First-principles data

* Mg8In5Sn (I-4, #82): r²SCAN electric field gradient V_zz at Sn 19.4 ×10²¹ V/m², Sn quadrupolar asymmetry parameter η_Q 0.00
* Sn2TeS3 (C2/m), F on Te's site: r2SCAN+rVV10 with HSE06 band edges (remark: further charges may be stable) (+/0) defect level above the top of the valence band 1.03 eV, (+/0) defect level below the bottom of the conduction band 0.03 eV
* Ba3(BO3)As (P63/mmc), (11-24) surface, ending in BaO over BaBOAs, from the bulk band edges: r²SCAN surface ionization energy 2.70 eV
* LaZn2As2 (P-3m1, #164): r²SCAN density of states at the Fermi energy 0.34 per eV per atom
* Ti2FeSn3 (Cmmm, #65): GGA-PBEsol (remark: not the ground state) lowest optical-branch frequency at the BZ center (negative for an imaginary mode) 63.92 cm^-1
* AgAu2InTe4 (I-42m, #121): r2SCAN+rVV10 (remark: metallic, and in good metals electrons carry most of the heat) bulk/shear modulus ratio 7.47, v_l 2.95 km/s, shear wave velocity 0.99 km/s, Debye-averaged speed of sound 1.13 km/s, θ_Debye 107 K, κ_L,min 0.28 W m-1 K-1
* Ba2CrRuO6 (P-6m2, #187): r2SCANh electronic band gap (r2SCANh hybrid meta-GGA) 1.58 eV, r²SCANh direct–fundamental gap difference 0.01 eV
* C10H24BrN2NaO5 (C2, #5): r2SCAN+rVV10 volume 8.4 Å³/atom; vs measured: volume = 8.89 Å³/atom (293 K, diffraction)
* K2ZrGeS5 (Cmc21, #36): r2SCAN+rVV10 volume 25.4 Å³/atom
* Zr2Mn2C3 (C2/m): r²SCAN closest Mn–C contact distance 1.99 Å, closest Zr–C contact distance 2.25 Å
* VNi6Pt (P-6m2, #187): r²SCAN partial DOS of V 3d states at E_F per eV and V atom 1.31, partial DOS of Ni 3d states at E_F per eV and Ni atom 0.94, partial DOS of Pt 5d states at E_F per eV and Pt atom 0.91
* SnSe5 (C2/m, #12), (40-1)-oriented surface, Se-terminated, with Se, Se and Se beneath and, on the other side, Se-terminated, with Se, Sn and Se beneath: r2SCAN+rVV10 γ_avg 0.34 J m⁻², E − E_VBM of occupied surface states 0.20 eV, average of the principal surface stresses (mean of both faces, tension positive) -0.1 N/m
* Li4SnSiS6 (P1, #1): GGA-PBEsol absorption edge at α = 10 μm⁻¹ 2.767 eV, reflectance (589 nm) 19.36 %, n(589 nm) 2.572, 589 nm extinction coefficient 0.000, n(193 nm) 2.301, 193 nm extinction coefficient 1.503
* BaSrCa2Sn2 (Pmn21, #31): CAM-B3LYP+SOC theoretical bandgap energy 2.92 eV
* CsGaSe3 (P21/c, #14): r2SCAN+rVV10 closest Ga–Se contact distance 2.38 Å, nearest-neighbour spacing d(Se–Se) 2.38 Å, closest Cs–Se contact distance 3.65 Å
* Zr2WPt (P4/mmm, #123): r²SCAN reflectance at 450 nm 61 %, reflectance at 550 nm 60 %, reflectance at 633 nm 57 %, reflectance at 650 nm 57 %